According to r2SCAN+U and HSE06, FeSb₃(PO₄)₆ [R3, rhombohedral] has a high-frequency relative permittivity of 2.77, an ε0 − ε∞ of 3.92, a refractive index n of 1.66, a birefringence δ of 0.013, a normal-incidence reflectance below the band gap of 0.062 and an electronic polarizability volume of 39.4 Å³ per formula unit.

At the r2SCAN level, Ti₅CN₄ [R-3m, rhombohedral] shows a mean atomic volume of 9.7 Å3/atom.

According to HSE06+D3(BJ), Sb2O2Se [P21/m] has a maximum zone-centre vibrational frequency of the computational cell of 644.3 cm^-1.

According to HSE06, SnPbSeTe [P6₃mc, hexagonal] (using the SnCdSeTe cell parameters) has a theoretical energy band gap of 0.00 eV.

According to r2SCAN, rutile magnesium fluoride has a percentage change in lattice constant a for a volume change of 1% of 0.36 and a percent expansion of the c axis for 1% volume expansion of 0.27.

According to r2SCAN, holmium nickel borocarbide (HoNi₂B₂C) [I4/mmm, tetragonal] has a number of electrons in occupied 2p states per C atom of 3.3 and a DOS-weighted average of E − EF over occupied C 2p states of -5.10 eV.

At the r2SCAN level, the (110) surface of CaCu₄In [F-43m, cubic] (top layer half a plane of Cu, then CaCu₂In) shows a γ_surf of 1.25 J m⁻².

According to LDA, bromoform (CHBr₃) [P6₃, hexagonal] has a theoretical direct band gap of 3.537 eV.

According to r2SCAN, the (010) surface of Ti₃CuO [Cmcm, orthorhombic] (top layer 2 Ti, then 2 Cu) has an E_vac − EF of 3.23 eV.

According to r2SCAN with HSE06 band edges, a Zn antisite on the Ga site (ZnGa) in spinel zinc gallate [Fd-3m, cubic] (under the most favorable growth conditions for the defect) (remark: further charges may be stable) has a formation energy with the Fermi level at midgap of 0.92 eV.

According to r2SCAN+rVV10, BaTm₂Se₄ [Pnma, orthorhombic] (temp. 600 K) has an intragranular κ_lat along the a axis (grain size 100 nm) of 0.80 W/(m·K), a lattice thermal conductivity along the b axis within a single 100 nm grain of 1.6 W/(m·K) and a lattice thermal conductivity κL of an individual 100 nm crystallite along the c axis of 0.88 W/(m·K).

According to r2SCAN, Ag4Al5 [Cm] has a color coordinate L* of 90, a color coordinate a* of 0.00, a CIELAB b* of 0.00 and a C*ab of 0.00.

According to r2SCAN+U, KNaVO₃ [C2/c, monoclinic] has an electron band mass of 6.80 mₑ.

According to Eliashberg theory (on r2SCAN's linear response, with PBEsol's spin-orbit correction), Sc₃SnB [Pm-3m, cubic] (spin-orbit: if heavy) has an isotropic Migdal–Eliashberg critical temperature of 0.0 K, an anisotropic Migdal–Eliashberg critical temperature Tc (r²SCAN, SOC-corrected where applicable) of 0.0 K, an EPC constant λ of 0.16, a r2SCAN logarithmically averaged phonon energy ħω_log, with the spin-orbit coupling correction if any of 27.8 meV, an electronic heat capacity coefficient calculated with r2SCAN, after any correction for spin-orbit interaction of 3.66 mJ/(mol K²) and a λ⟨ω²⟩ (r2SCAN, with any SOC correction) of 244 meV².

According to r2SCAN+rVV10 shifted to the HSE06 gap, Ba₅GeBi₂ [Pnma, orthorhombic] has a theoretical onset energy in excess of the band gap Eg of 0.09 eV, a threshold energy for direct absorption of 10 per micrometer of 1.22 eV, an α_dir(589 nm) of 42 per μm and a η_max of an ideal 0.5 μm thick solar cell (direct transitions only) of 23.7 %.

According to MACE-MPA-0 (machine-learned potential), LiMgWPd₉ [I4/mmm, tetragonal] has a mean atomic volume of 15.4 Å3/atom.

At the HSE06 + spin-orbit coupling level, p-type conduction in P-gold(I) bromide shows a maximum PF/τ at 300 K of 26 ×10¹⁰ W/(m K² s), a maximum PF/τ at 600 K of 54 ×10¹⁰ W/(m K² s) and a maximum PF/τ at 900 K of 79 ×10¹⁰ W/(m K² s).

At the r2SCAN level, Sm₃Pt₇Sb₄ [C2/m, monoclinic] shows an interband ε2 at 0.5 eV of 44, an interband ε2 at 0.75 eV of 33, an interband ε2 at 1 eV of 24, an interband ε2 at 1.25 eV of 20, an interband ε2 at 1.5 eV of 20 and an interband ε2 at 2 eV of 19.

According to N12, SrRu₂O₆ [P-31m, trigonal] (-0.75% biaxial strain parallel to (11-20)) has a mean atomic volume of 13.4 Å3/atom.

At the r2SCAN+rVV10 level, Y₆GeTe₅ [C2/m, monoclinic] shows an interband ε2 at 3 eV of 5.5 and an interband ε2 at 5 eV of 8.8.

At the r2SCAN level, Co₃Sn₂Se₂ [R-3m, rhombohedral] shows an interband ε2 at 0.5 eV of 22, an interband ε2 at 0.75 eV of 21, an interband ε2 at 1 eV of 20, an interband ε2 at 1.25 eV of 20, an interband ε2 at 1.5 eV of 20 and an interband ε2 at 2 eV of 16.

At the r2SCAN+rVV10 level, Fr₂SnAs₂ [Ibam, orthorhombic] shows a theoretical energy band gap of 0.97 eV.

At the r2SCAN+D3(BJ)-ATM level, zinc orthostannate (Zn₂SnO₄) [I4₁/amd, tetragonal] (external pressure of 9 GPa) shows a lowest Γ-point phonon frequency excluding acoustic modes (imaginary reported as negative) of -96.69 cm^-1, a mean high-frequency relative permittivity of 4.726 and a direction-averaged n(0) of 2.174. Measurements on Zn2SnO4 (Fd-3m) find an electronic permittivity of 4.06 (film, optical reflectance). Measurements on Zn2SnO4 (Fd-3m) at ambient pressure find a refractive index of 2.

According to PBEsol, a Pb-on-Ta substitution (Pb_Ta) in trirutile Ta₂VO₆ (substituted fraction x = 1/8) (remark: not the ground state) has a theoretical highest occupied to lowest unoccupied eigenvalue gap of 0.000 eV.

At the r2SCAN level, Y₂Zr₂N₃ [C2/m, monoclinic] (remark: without LO-TO splitting) shows an ω_max(Γ) of 526 cm^-1.

According to r2SCAN, MgAgZn4 [F-43m] has an electron-phonon coupling strength of 0.37, a percentage of the electron-phonon coupling constant λ from the three lowest branches of 26 %, a SC transition temperature (Tc) of 0.12 K, a superconducting Tc from anisotropic theory of 0.13 K, a critical temperature Tc estimated with McMillan's equation of 0.14 K and an Allen-Dynes superconducting critical temperature of 0.14 K.

According to r2SCAN, Sr₂AgAuP₂ [P-6m2, hexagonal] has an interband ε2 at 3 eV of 13 and an interband ε2 at 5 eV of 7.4.

At the vdW-DF2 level, CdY₂Cu₂ [P4/mbm, tetragonal] shows a theoretical energy band gap of 0.00 eV.

According to r2SCAN+rVV10, NaBaAsS3 [P21/c] has a barycentre of the filled part of the S 3p band referenced to the valence band edge Ev of -1.83 eV.

At the r2SCAN level, Ti₄In₂CN [P-3m1, trigonal] shows a C11 of 288 GPa, a C12 of 81.1 GPa, a C13 of 71.0 GPa, a C33 of 274 GPa, a C44 of 99.6 GPa and a C14 of 2.3 GPa.

According to r2SCAN+rVV10, AgSn2Bi [Cmcm] has a C44 of 0.0 GPa, a C55 of 32.1 GPa and a C66 of 6.6 GPa.

According to r2SCAN, Pd₃BiTe [P2/m, monoclinic] has a ρλ along the worst axis of 20.4 ×10⁻¹⁶ Ω m².